Laboratory data

## Bi2SeS2 (Pnma, 20 atoms per cell, polycrystal)
Lab-measured results
cell volume V: 523.1 Å³, or 26.16 Å³ per atom

## TlBiTe2 (CsCl2I type, R-3m, hexagonal axes, 12 atoms per cell)
Lab-measured results
cell volume V: 410.1 Å³, or 34.17 Å³ per atom

## H8C3SCl2O (P-1, Z = 2, 167 K, diffraction)
Lab-measured results
cell volume V: 369.1 Å³, or 12.30 Å³ per atom

## Nb3Pt (A15, Pm-3n, Z = 2)
Lab-measured results
cell volume V: 137 Å³, or 17.12 Å³ per atom

## Sr2LiCI3N2 (Fd-3m, 144 atoms per cell, 293 K, diffraction)
Lab-measured results
cell volume V: 3533 Å³, or 24.54 Å³ per atom

## VC (B1, Fm-3m, 8 atoms per cell)
Lab-measured results
cell volume V: 72.67 Å³, or 9.08 Å³ per atom

## CdP2 (P43212, 24 atoms per cell, diffraction)
Lab-measured results
cell volume V: 552.8 Å³, or 23.04 Å³ per atom

## NbSe2 (2Ha-NbS2 type, P63/mmc, 6 atoms per cell, 293 K)
Lab-measured results
cell volume V: 128.7 Å³, or 21.44 Å³ per atom

## SrTlVO4 (P212121, 28 atoms per cell, diffraction)
Lab-measured results
cell volume V: 443.2 Å³, or 15.83 Å³ per atom

## Eu4Mo4O11 (Pbam, 76 atoms per cell, 293 K, diffraction)
Lab-measured results
cell volume V: 991.8 Å³, or 13.05 Å³ per atom

## RbVBr3 (P63/mmc, Z = 2, diffraction)
Lab-measured results
cell volume V: 298.5 Å³, or 29.85 Å³ per atom

## C5H3NS (C2/c, 160 atoms per cell, 293 K, diffraction)
Lab-measured results
cell volume V: 1820 Å³, or 11.37 Å³ per atom

## CuCr2O4 (tetragonal distorted spinel, I41/amd, Z = 4, powder, 298 K, synchrotron XRD)
Lab-measured results
cell volume V: 283.2 Å³, or 10.11 Å³ per atom

## LaAlO3 (cubic, Pm-3m, Z = 1, high-temperature phase, above 435 C)
Lab-measured results
cell volume V: 55.31 Å³, or 11.06 Å³ per atom

## Li3V2P3O12 (P21/c, Z = 4, 290 K, diffraction)
Lab-measured results
cell volume V: 893.4 Å³, or 11.17 Å³ per atom

## NaB6Cl6 (Pa-3, 104 atoms per cell, 5 K, diffraction)
Lab-measured results
cell volume V: 1939 Å³, or 18.64 Å³ per atom